DFT results

Calculations on IrSi2 [I4/mcm] with DFT-LDA yield a volume of 14.0 A^3/atom.
When BaO2 (I4/mmm) is measured, the volume is 16.33 Å³/atom (diffraction). With hybrid DFT (HSE06), we obtain for tetragonal BaO2 [I4/mmm] a volume of 16.5 A^3/atom.
With DFT (r2SCAN), we obtain for Zr6MoIn [R-3] an Im ε_inter at ħω = 3 eV of 17 and an Im ε_inter at ħω = 5 eV of 9.3.
Calculations on Rb2MgCl4 [I4/mmm] with r²SCAN+rVV10 shifted to the HSE06 gap yield a RI (long-wavelength limit) of 1.62, an electronic dielectric constant of 2.63, an optical constant n at 589 nm of 1.64, a long-wavelength Δn of 0.002, a Δn(589 nm) of 0.002 and a ν_d of 52.